Calculated properties

Q: What does r2SCAN give for ordered Hf₀.₂₅Zr₀.₇₅O₂ in P1, no. 1?
A: The fixed-lattice dE_CBM/dT at 300 K is -0.27 meV/K, the fixed-lattice zero-point renormalisation of the conduction band edge is -249 meV and the electron–phonon renormalisation of the conduction band minimum at 300 K with fixed lattice parameters is -290 meV.

Task: estimate the PBEsol+DMFT at 600 K with a fixed double counting, paramagnetic result for Fe3TiN4 in I-42m (double counting: fixed, bands: pbesol, kelvin: 600).
Answer: DMFT gap in the paramagnetic phase 0.0 eV, DMFT mass enhancement 1.42, γ_DMFT per f.u. 19.6 mJ/(mol K²), largest long-lived local moment of the paramagnet along a single axis from dynamical mean-field theory 0.36 μB and largest equal-time local moment ⟨m_z²⟩^(1/2) from dynamical mean-field theory (DMFT) 1.83 μB

Q: What does AM05 give for Hf₃Mn₂Pd in P4/mmm, no. 123 (remark: doubtful: the average over energy may be far from the value at the Fermi level itself, and can even change the other way)?
A: The D(E) averaged from about 0.2 eV below to about 0.2 eV above EF is 0.567 states/eV per atom.

Task: estimate the HSE06 result for MgO₆VY₂ in R-3, no. 148.
Answer: highest V on-site moment magnitude within atom-centered spheres 0.78 μB

Q: What does r2SCAN with HSE06's shift give for In₂O₃–Ga₂O₃–SnO₂ glass (72.6 mol% In₂O₃, 16 mol% Ga₂O₃, 11.3 mol% SnO₂) (remark: a learned potential made the glass)?
A: The index of refraction (n) for 633 nm light is 2.107.

Task: estimate the r2SCAN+U+rVV10 result for CrSbF10 in P21/c.
Answer: zz component of the Cr electric-field-gradient tensor in its principal axis system 2.31 ×10²¹ V/m², asymmetry parameter η of the Cr EFG tensor 0.97, magnitude of the Cr quadrupole coupling constant 8.36 MHz and highest-frequency Cr NQR line 4.80 MHz

Task: estimate the r2SCAN+rVV10 result for Ag₄CaY₃ in P4/mmm, no. 123.
Answer: volumetric mass density 6.49 g/cm^3, energy above the convex hull of competing phases 10 meV per atom, cohesive energy per atom 3.79 eV atom⁻¹ and total DOS at the Fermi energy 0.63 per eV per atom

Q: What does PET-OMat-S+D3(BJ) (machine-learned potential) give for Sr4Te2BrCl3 in Cm?
A: The bulk modulus B is 34 GPa.

Q: What does HSE06+D3(BJ) give for ordered MoSe₀.₅Te₁.₅ in Pm, no. 6 (remark: without LO-TO splitting)?
A: The top zone-centre optical mode is 333 cm⁻¹.

Q: What does LDA+SOC give for CaLuZn in I4mm, no. 107?
A: The D(E) averaged from about 0.2 eV below to about 0.2 eV above EF is 0.919 states/eV per atom and the mean Fermi velocity ⟨vF⟩ is 2.774 10⁵ m/s.

Q: What does r2SCAN give for Cu₂GaMnS₄ in I-42m, no. 121?
A: The occupation n_4p per Ga atom is 1.7, the occupation n_3p per S atom is 4.8 and the barycentre of the filled part of the S 3p band referenced to the Fermi energy is -3.73 eV.

Q: What does r2SCAN+rVV10 give for a (011)-oriented surface of AgBaLaSSe₂ in Cmcm, no. 63 (Ag-terminated, with Se beneath, from the bulk band edges)?
A: The surface ionisation energy is 5.63 eV.

Q: What does HSE06 give for Al₁₂BaO₁₉ in P6₃mc, no. 186?
A: The computed E_gap is 6.72 eV.

Q: What does r2SCAN give for YGa deposited on ZnTe(001)?
A: The interfacial energy γ is -1.53 J/m².

Task: estimate the r2SCAN+rVV10 result for GaMnRh₂ in Fm-3m, no. 225 (under uniaxial strain of +0.75% in the [001] direction).
Answer: computed E_gap 0.00 eV

Q: What does r2SCAN give for hexagonal La2O3 in P-3m1 (at 300 K)?
A: The median mean free path Λ of thermal energy carriers is 12 nm, the median speed of heat-carrying phonons is 3.0 km/s and the median phonon lifetime (heat-carrying modes) is 4.3 ps.

Q: What does SevenNet-l3i5 (machine-learned potential) give for AgAsSe₄Zn in I-4, no. 82?
A: The lowest q = 0 optical phonon frequency ν_opt (minus sign if imaginary) is 39.00 cm⁻¹.

Q: What does r2SCAN with HSE06 band edges give for a Si_Ga center in wolframite-type gallium tantalate (at the chemical potential limit most favorable to the defect)?
A: The defect formation energy at the valence band maximum (q = +1) is -2.67 eV, the defect formation energy at the valence band maximum (q = 0) is 1.82 eV and the defect formation energy at the valence band maximum (q = -1) is 6.81 eV.

Task: estimate the r2SCAN+rVV10 result for C₃H₆N₂O₄ in P2₁/c, no. 14.
Answer: electron effective mass along c 3.6 m_0 and electron effective mass along b 11 m_0

Q: What does r2SCAN give for strontium pyroarsenate in C2/m, no. 12?
A: The convex hull distance ΔE_hull is 38 meV per atom, the cohesive energy per atom is 4.90 eV atom⁻¹ and the volumetric mass density is 4.06 g/cm^3.

Q: What does r2SCAN give for CoGa₄Zn in Ibam, no. 72?
A: The zz component of the Co electric-field-gradient tensor in its principal axis system is -2.27 ×10²¹ V/m², the asymmetry parameter η of the Co EFG tensor is 0.17, the magnitude of the Co quadrupole coupling constant is 23.0 MHz, the highest-frequency Co NQR line is 4.92 MHz, the zz component of the Zn electric-field-gradient tensor in its principal axis system is 8.84 ×10²¹ V/m² and the asymmetry parameter η of the Zn EFG tensor is 0.19.

Experimentally, CaZrO3 (Pnma) has a = 5.761, b = 8.021, c = 5.594 Å (on the paper's own axes) and a density of 4.621 g/cm³ (perovskite type, X-ray cell volume).
Q: What does PBEsol give for orthorhombic perovskite calcium zirconate?
A: The lattice parameter along the a axis is 5.746 Å, the length of lattice vector b is 7.973 Å, the c is 5.551 Å, the volumetric mass density is 4.683 g/cm^3 and the average nearest-neighbour interatomic distance is 2.134 Å.

Task: estimate the r2SCAN result for Al₂InTi₉ in P4/mmm, no. 123.
Answer: shortest Ti–Al bond length 2.84 Å, first-neighbor distance r(Ti–Ti) 2.85 Å and shortest Ti–In bond length 2.90 Å

Q: What does r2SCAN give for HgCu4 in I4/m (-1% uniaxial strain along [110])?
A: The average volume per atom is 13.3 Å³ per atom.

Q: What does r2SCAN+rVV10 give for IrSe₃Sn in P2₁/m, no. 11?
A: The ħω_p is 1.77 eV, the root mean square (RMS) electron velocity on the Fermi surface is 2.82 ×10⁵ m/s, the ρλ is 46.5 ×10⁻¹⁶ Ω m², the minimum plasma frequency is 1.42 eV, the maximum plasma frequency is 2.13 eV and the ρ × λ (best axis) is 33.0 ×10⁻¹⁶ Ω m².

Task: estimate the HSE06+SOC result for conduction electrons in As₄HfPd₄Ti₂ in Pm, no. 6.
Answer: Seebeck coefficient (1e+18 cm⁻³ doping, 300 K) 3 μV K⁻¹, Seebeck coefficient (1e+19 cm⁻³ doping, 300 K) 3 μV K⁻¹, Seebeck coefficient (1e+20 cm⁻³ doping, 300 K) 0 μV K⁻¹ and Seebeck coefficient (1e+21 cm⁻³ doping, 300 K) -28 μV K⁻¹

Q: What does r2SCAN give for Al₂NiPt in P4/mmm, no. 123?
A: The net magnetization is 0.00 Bohr magnetons per atom.

Q: What does r2SCAN give for N₆Sr₃UZr₂ in C2/m, no. 12?
A: The vibrational free energy at 50 K is 52 meV per atom, the vibrational free energy at 100 K is 50 meV per atom, the vibrational free energy at 200 K is 39 meV per atom, the vibrational free energy at 298 K is 19 meV per atom, the vibrational free energy at 600 K is -81 meV per atom and the vibrational free energy at 1000 K is -271 meV per atom.

Task: estimate the r2SCAN+rVV10 result for Fm-3m Ir(111) on Aea2 Si2CN4(100).
Answer: shortest nearest-neighbour distance across the interface 2.03 Å and interfacial dipole shift 0.12 eV

Task: estimate the r2SCAN+U result for CoMg₃O₄ in Cmmm, no. 65.
Answer: electron effective mass along c 6.8 m_0 and effective mass of electrons along the crystallographic a axis 47 m_0

Q: What does r2SCAN give for the (001) surface of aragonite CaCO3 in Pnma (7.9 Å film)?
A: The surface electron affinity is 0.48 eV.

Task: estimate the r2SCAN result for a (100)-oriented surface of NaO₄Rb₃Ti in P2₁/c, no. 14 (Rb-terminated, with O beneath, from the bulk band edges).
Answer: surface electron affinity -0.60 eV